At the DFT (r2SCAN) level, Sc3NiCu2Zn3 [No. 189] shows an atomic volume of 15.9 Å3/atom.

At the PET-OMat-S (machine-learned potential) level, La2AgAuGa4 [No. 38] shows an atomic volume of 21.6 Å3/atom.

At the DFT (r2SCAN) level, BiSc4N3 [P63/mmc] shows an atomic volume of 14.4 Å3/atom.

According to hybrid DFT (HSE06), Sb3S4Cl [No. 9] has an atomic volume of 33.6 Å3/atom.

According to hybrid DFT (HSE06), BaSm5Al3Si9ON20 [No. 1] has an atomic volume of 12.3 Å3/atom.

According to DFT (r2SCAN), Rb2WBr6 [No. 225] has an atomic volume of 33.2 Å3/atom. In the lab, it shows a volume of 32.06 Å³/atom (diffraction).

At the DFT (r2SCAN) level, Sr3Au4In2Ga2 [No. 164] shows an atomic volume of 25.8 Å3/atom.

At the DFT-PBEsol level, YMn3Ga9 [No. 12] shows an atomic volume of 15.0 Å3/atom.

According to DFT (r2SCAN), Ba6PtAu [No. 163] has an atomic volume of 51.9 Å3/atom.

According to PET-OMat-S (machine-learned potential), Ta3Tl [P4/mmm] (at 4.5 GPa) has an atomic volume of 18.8 Å3/atom.

At the DFT (r2SCAN) level, TiGeNOF9 [No. 198] shows an atomic volume of 14.0 Å3/atom.

According to DFT (r2SCAN), Zr2Co2Ir [No. 71] has an atomic volume of 15.8 Å3/atom.

At the DFT (r2SCAN) level, Mg3Ru2IrSn3 [No. 189] shows an atomic volume of 17.5 Å3/atom.

At the r²SCAN+U level, V2(PO4)3 [R-3] shows an atomic volume of 12.7 Å3/atom. Experimentally, V2(PO4)3 (P21/c) has a volume of 12.20 Å³/atom (diffraction).

According to r²SCAN+rVV10, MgSb3O6 [No. 148] has an atomic volume of 13.6 Å3/atom.

According to DFT (r2SCAN), Ti2RuPdGa2 [No. 187] (under 12 GPa pressure) has an atomic volume of 13.9 Å3/atom.

At the DFT (r2SCAN) level, Ti6CO2 [No. 162] shows an atomic volume of 12.4 Å3/atom.

At the r²SCAN+rVV10 level, CsRb2VTe4 [Cmc21] shows an atomic volume of 42.5 Å3/atom.

At the revPBE+D3 level, B1 strontium telluride shows an atomic volume of 35.9 Å3/atom.

At the DFT (LDA) level, Pb3SSe2 [No. 164] (+1.5% biaxial strain parallel to (0001)) shows an atomic volume of 26.5 Å3/atom.

According to DFT (r2SCAN), MnFe3 [No. 25] has an atomic volume of 12.8 Å3/atom.

According to hybrid DFT (HSE06), AgBeAuSiTe4 [No. 82] has an atomic volume of 27.7 Å3/atom.

At the DFT-PBEsol level, Cs3PS3 [No. 160] (ε_[1-100] = -0.75%, uniaxial) shows an atomic volume of 32.5 Å3/atom.

According to vdW-DF2, GaAl2NP2 [No. 44] (under 4.5 GPa pressure) has an atomic volume of 17.2 Å3/atom.

At the DFT (r2SCAN) level, MoNi12Zn3 [No. 123] shows an atomic volume of 11.1 Å3/atom.

According to DFT-PBEsol, ordered ZnTe0.5Se0.5 [No. 8] (+2.4% biaxial strain parallel to (001)) has an atomic volume of 30.3 Å3/atom.

At the DFT (r2SCAN) level, a chemically disordered alloy of FeCo0.233Si0.767 [No. 221] shows an atomic volume of 10.4 Å3/atom.

At the r²SCAN+rVV10 level, HgAlSbTe [No. 160] shows an atomic volume of 31.6 Å3/atom.

According to DFT-PBEsol, wolframite-type magnesium tungsten oxide [No. 13] has an atomic volume of 10.9 Å3/atom. In experiments on it, the volume is 11.00 Å³/atom (diffraction).

According to vdW-DF-cx, GdRh2Si2 [No. 139] has an atomic volume of 16.2 Å3/atom.

According to DFT (r2SCAN), Ta6Nb3Pt [P21/m] has an atomic volume of 17.7 Å3/atom.

At the DFT (r2SCAN) level, Ba2Zn2In [No. 12] shows an atomic volume of 31.8 Å3/atom.